DFT results

- Ca₃Pt₂P₄ (space group #12): r2SCAN (remark: metallic, and in good metals electrons carry most of the heat) bulk over shear modulus 1.80, longitudinal sound speed 5.17 km/s, transverse sound speed 2.92 km/s, mean sound speed 3.25 km/s, Debye temperature 360 K, minimum lattice thermal conductivity 0.85 W/(m K)
- TiNi12 (space group I4/mmm): r2SCAN magnetisation 0.49 T, spin polarisation at Fermi level -68 %
- SrCu2GaSi (space group Imm2): r2SCAN quadrupole coupling size (Ga) 13.0 MHz, highest NQR line (Ga) 6.51 MHz, field gradient Vzz (Si) -1.68 ×10²¹ V/m², field gradient's asymmetry (Si) 0.18
- magnesiochromite (magnesium chromite): PBEsol bulk modulus 183 GPa [lab value: bulk modulus 189 GPa (spinel)]
- Fe₄RuSi₅ (space group #123): r2SCAN net moment 0.0 μB per atom
- MgHg₄SeTe₄ (space group #44), at a pressure of 4 GPa: PET-OMAD-S (machine-learned potential) (remark: without LO-TO splitting) top optical phonon 318 cm⁻¹
- Sr₅Zn₄ (space group #12): r2SCAN (remark: metallic, and in good metals electrons carry most of the heat) bulk over shear modulus 2.86, longitudinal sound speed 2.80 km/s, transverse sound speed 1.36 km/s, mean sound speed 1.53 km/s, Debye temperature 140 K, minimum lattice thermal conductivity 0.29 W/(m K)
- Ir₅RhSi₄ (space group #12), +1.2% biaxial strain parallel to (001): PET-OMat-S (machine-learned potential) lowest optical phonon at the zone centre (negative if imaginary) 74.20 cm⁻¹